DFT results

crystal & space group & functional & remark & result \\
\hline
CsPtIO6 & P312 & DFT-r2SCAN & - & E_above_hull 3 meV per atom; cohesion energy 3.52 eV per atom; crystal density 5.71 g/cm3; energy of formation including the spin-orbit interaction -0.777 eV per atom \\
La3Ga5SnO14 & P321 & DFT-r2SCAN & - & E_above_hull 0.0 meV per atom; cohesion energy 5.65 eV per atom; crystal density 6.00 g/cm3; energy of formation including the spin-orbit interaction -2.646 eV per atom \\
CeOAt & P4/nmm & r2SCAN+rVV10 & Two compounds that might be among its lowest competing phases, Ce2At5 (structure by analogy, space group P2_1/m, with 14 atoms in its primitive cell) and Ce16O27 (from the Materials Project, space group P1, with 86 atoms in its primitive cell), went uncalculated, so the energy above the hull may be too low & E_above_hull 0.0 meV per atom \\
Na3Ce2NpN6 & C2/m & DFT-r2SCAN & - & E_above_hull 17 meV per atom; cohesion energy 4.75 eV per atom; crystal density 6.14 g/cm3; energy of formation including the spin-orbit interaction -1.091 eV per atom \\
half-Heusler ErNiSb & F-43m & DFT-r2SCAN & 4f levels left out & E_above_hull 0.0 meV per atom; crystal density 9.38 g/cm3; energy of formation including the spin-orbit interaction -1.013 eV per atom \\
C18H12CuN2O2 & P21/c & r2SCAN+rVV10 & - & E_above_hull 205 meV per atom; cohesion energy 5.40 eV per atom; crystal density 1.79 g/cm3 \\
double perovskite Ca2MnWO6 & - & r2SCAN+U & - & E_above_hull 0.0 meV per atom; crystal density 5.72 g/cm3 \\
CsYBeF6 & P2_1/m & DFT-r2SCAN & - & E_above_hull 0.0 meV per atom; cohesion energy 5.43 eV per atom; crystal density 4.33 g/cm3 \\
Ba2CdPuO6 & P2_1/c & DFT-r2SCAN & - & E_above_hull 0.0 meV per atom; cohesion energy 5.25 eV per atom; crystal density 7.64 g/cm3; energy of formation including the spin-orbit interaction -2.758 eV per atom \\
TlCuF3 & I4/mcm & r2SCAN+U & - & E_above_hull 0.0 meV per atom; crystal density 7.52 g/cm3; energy of formation including the spin-orbit interaction -1.898 eV per atom \\
ThNF & R-3m & DFT-r2SCAN & - & E_above_hull 0.0 meV per atom; cohesion energy 7.00 eV per atom; crystal density 9.34 g/cm3; energy of formation including the spin-orbit interaction -3.129 eV per atom \\
Li2PbZrF8 & I-4 & DFT-r2SCAN & - & E_above_hull 11 meV per atom; cohesion energy 4.96 eV per atom; crystal density 5.15 g/cm3; energy of formation including the spin-orbit interaction -3.372 eV per atom \\
YbMnF5 & C2/c & r2SCAN+U & - & E_above_hull 41 meV per atom; crystal density 5.12 g/cm3; energy of formation including the spin-orbit interaction -3.603 eV per atom \\
Na4MgU3N8 & R-3m & DFT-r2SCAN & - & E_above_hull 0.0 meV per atom; cohesion energy 4.90 eV per atom; crystal density 6.92 g/cm3; energy of formation including the spin-orbit interaction -1.151 eV per atom \\
Li3PrSe3 & R-3 & DFT-r2SCAN & 4f levels left out & E_above_hull 19 meV per atom; crystal density 4.00 g/cm3 \\
Li2Zr2Ni2GaAl & P-4m2 & DFT-r2SCAN & - & E_above_hull 0.0 meV per atom; cohesion energy 4.32 eV per atom; crystal density 6.00 g/cm3 \\
PrHo3S6 & P2_1/m & DFT-r2SCAN & 4f levels left out & E_above_hull 0.0 meV per atom; crystal density 5.84 g/cm3 \\
CdGaBO4 & I-4 & DFT-r2SCAN & - & E_above_hull 9 meV per atom; cohesion energy 5.12 eV per atom; crystal density 5.20 g/cm3 \\
MgZn2O3 & Cc & DFT-r2SCAN & - & E_above_hull 47 meV per atom; cohesion energy 4.23 eV per atom; crystal density 4.76 g/cm3 \\
Mg3ZnO4 & P4/mmm & DFT-r2SCAN & - & E_above_hull 24 meV per atom; cohesion energy 4.86 eV per atom; crystal density 4.46 g/cm3 \\
BaSrNi4V4O16 & I-4c2 & r2SCAN+U & - & E_above_hull 0.0 meV per atom; crystal density 4.87 g/cm3 \\
MgMnGe2O6 & P2_1/c & r2SCAN+U & - & E_above_hull 21 meV per atom; crystal density 4.49 g/cm3 \\
thiospinel FeRh2S4 & - & DFT-r2SCAN & - & E_above_hull 0.0 meV per atom; cohesion energy 4.51 eV per atom; crystal density 5.35 g/cm3 \\
RaZnH4 & Pnma & DFT-r2SCAN & - & E_above_hull 0.0 meV per atom; cohesion energy 2.46 eV per atom; crystal density 5.41 g/cm3; energy of formation including the spin-orbit interaction -0.413 eV per atom \\